Computed values

crystal, space group, case, method, remark, result, experiment
Ba2ZnSbP, P21/m, -, r²SCAN, -, band edge's slope at 300 K (conduction edge at a fixed lattice) -0.15 meV/K; band edge's zero point shift (conduction edge at a fixed lattice) -33 meV; band edge's shift at 300 K (conduction edge at a fixed lattice) -66 meV, -
molybdenum/6H-SiC(0001), -, -, r²SCAN, -, interface energy 1.85 J/m², -
GaSnBiTe, R3m, -, HSE, -, calculated least direct gap 0.37 eV; calculated band gap with spin-orbit coupling 0.00 eV, -
V5Cr4Rh, P4/mmm, -, r²SCAN, -, elastic constant (C11) 283 GPa; elastic constant (C12) 68.1 GPa; elastic constant (C13) 68.6 GPa; elastic constant (C33) 292 GPa; elastic constant (C44) 45.8 GPa; elastic constant (C66) 51.6 GPa, -
AgHgSe, C2/m, -, r²SCAN+rVV10 shifted to the HSE06 gap, -, refractive index at 589 nm (along b) 3.26; refractive index at 589 nm (at 47° from c) 3.37; refractive index at 589 nm (at 34° from a) 5.73, -
Na3Cr2PaSe6, C2/m, -, r²SCAN, -, site moments (Cr) 3.49 μB; site moments (Pa) 0.67 μB, -
Ba6Sn2OS, Fm-3m, -, r²SCAN+rVV10, -, sunlight absorbed by an opaque piece 61 %; daylight through a 10 nm film 36 %; mean interband ε2 from 800 to 2500 nm 12, -
Ca3Ni2In3, C2/m, -, r²SCAN, -, energy of formation -0.41 eV/atom, -
TiLi, P4/nmm, -, r²SCAN, -, "density of states within about 0.2 eV of the Fermi level 0.829 states/eV per atom; mean Fermi velocity 2.927 10⁵ m/s; Drude plasma energy (mean over directions) 3.902 eV; Drude plasma energy (in the basal plane) 3.886 eV; Drude plasma energy (along c) 3.934 eV; resistivity times mean free path, ρλ (mean over directions) 12.63 10⁻¹⁶ Ω m²", -
SrAu3Zn2, P6/mmm, -, GGA-PBEsol, -, density of states within about 0.2 eV of the Fermi level 0.396 states/eV per atom; shear modulus (Hill average) 28.29 GPa; Young's modulus (Hill average) 77.18 GPa; elastic constant C11 117.4 GPa; elastic constant C12 67.07 GPa; elastic constant C13 88.74 GPa, -
VRhZn, P4/nmm, -3% biaxial strain in the (001) plane, optB88-vdW, -, volume 13.5 Å³/atom, -
Na2LiMnCl6, P1, -, HSE, -, calculated least direct gap 1.93 eV, -
C3H6N8, P-1, at 1 GPa, r²SCAN+D3(BJ), doubtful: two programs disagree under rVV10, lattice constant b 6.876 Å; lattice constant c 7.828 Å, -
Pnma dicalcium germanide (001) on Fm-3m strontium oxide (100), -, -, r²SCAN+rVV10, -, work of separation 0.663 J/m²; shortest distance across 2.34 Å; interface dipole 1.51 eV, -
zinc tungsten oxide, P2/c, -, Boltzmann equation in r²SCAN, -, "share of the lattice thermal conductivity that is tunnelling between modes at 300 K by the Boltzmann equation in r2SCAN 8.38 %; ratio of the best direction's lattice thermal conductivity to the worst's at 300 K by the Boltzmann equation in r2SCAN 2.47; lattice thermal conductivity in its worst direction at 300 K by the Boltzmann equation in r2SCAN 2.60 W/(m K); mean width of the phonons, as a share of their frequency, at 300 K by the Boltzmann equation in r2SCAN 2.50 %; mean lattice thermal conductivity at 300 K by the Boltzmann equation in r2SCAN 4.38 W/(m K)", "thermal conductivity 4.76 W/(m K) (along a, 300 K, steady-state longitudinal heat flow)"
Sc2FeAu, P4/mmm, "neutral Sc-on-Fe antisite defect, 32-atom cell", r²SCAN, -, mean outward shift of the defect site's first shell of neighbours 0.155 Å; largest shift of a host atom 0.159 Å, -
CaY2InO, P4/mmm, -, r²SCAN, -, "density of states within about 0.2 eV of the Fermi level 0.418 states/eV per atom; Drude plasma energy (mean over directions) 2.971 eV; Drude plasma energy (in the basal plane) 3.215 eV; Drude plasma energy (along c) 2.409 eV; resistivity times mean free path, ρλ (mean over directions) 24.34 10⁻¹⁶ Ω m²; resistivity times mean free path, ρλ (in the basal plane) 20.60 10⁻¹⁶ Ω m²", -
BaAuO2, Cmmm, -, LDA, -, density of states within about 0.2 eV of the Fermi level 0.333 states/eV per atom, -
rutile germanium oxide, P42/mnm, +2% uniaxial strain along [110], LDA, -, calculated smallest direct gap 1.794 eV, "unstrained GeO2 (rutile, P42/mnm): band gap 4.68 eV (10 K, optical absorption)"
MgHgSi2P4, I-4, Hg vacancy, r²SCAN with HSE06 band edges, further charges may be stable, transition level above valence band (+4/+2) 0.25 eV; transition level below conduction band (+4/+2) 1.95 eV; transition level above valence band (+2/0) 0.39 eV; transition level below conduction band (+2/0) 1.81 eV; transition level above valence band (-1/-2) 0.73 eV; transition level below conduction band (-1/-2) 1.47 eV, -
AgCuGa2O4, P-6m2, O self-interstitial, r²SCAN with HSE06 band edges, -, zero phonon line (electron capture at charge +1) 0.92 eV; relaxation energy (electron capture at charge +1) 0.27 eV; mean phonon energy (electron capture at charge +1) 77 meV; lower bound on the Huang Rhys factor (electron capture at charge +1) 3.5; classical barrier to nonradiative capture (electron capture at charge +1) 0.39 eV; emission peak if radiative (electron capture at charge +1) 0.65 eV, -
Mg8Ir4B, Fd-3m, -, r²SCAN, "metallic, and in good metals electrons carry most of the heat", bulk over shear modulus 2.54; longitudinal sound speed 4.50 km/s; transverse sound speed 2.29 km/s; mean sound speed 2.56 km/s; Debye temperature 295 K; minimum lattice thermal conductivity 0.76 W/(m K), -
RhPt4Cu3, I4/mmm, -, r²SCAN, -, width of hyperbolic range 0.00 eV; mean interband ε2 from 800 to 2500 nm 81, -
ilmenite-type ZnMnO3, -, -, "hybrid HSE06, at 300 K with vibrations", -, volume at 300 K with vibrations by HSE06 9.87 Å³ per atom, -
SrSixGe1−xO3 (x = 0.25), C2/c, disordered solid solution, HSE, -, calculated band gap 5.40 eV, -
Na4SnO3, Cc, -, r²SCAN, -, static permittivity 7.8, -
FeRh2Pt8, C2/m, -, r²SCAN, -, nearest neighbours (Fe–Pt) 2.70 Å; nearest neighbours (Pt–Pt) 2.70 Å; nearest neighbours (Rh–Pt) 2.72 Å, -
LaYAl2O6, Pmc21, -, HSE, -, volume 10.5 Å³/atom, -
Ti2NbZn3, P4/mmm, -, r²SCAN, -, interband ε2 (0.5 eV) 40; interband ε2 (0.75 eV) 24; interband ε2 (1 eV) 25; interband ε2 (1.25 eV) 22; interband ε2 (1.5 eV) 22; interband ε2 (2 eV) 18, -
Na2TlIrCl8, P2/m, -, r²SCAN+rVV10, -, electron mass (along [101]) 0.59 m_e; electron mass (along b) 1.9 m_e; electron mass (at 3° from [10−1]) 22 m_e, -
chalcopyrite MgSiP2, I-42d, "(110) surface, ending in P over MgSi, from the bulk band edges", r²SCAN, -, surface ionization energy 5.64 eV, -
Ca2La2Rh3, R-3m, -, r²SCAN, -, energy of formation -0.55 eV/atom, -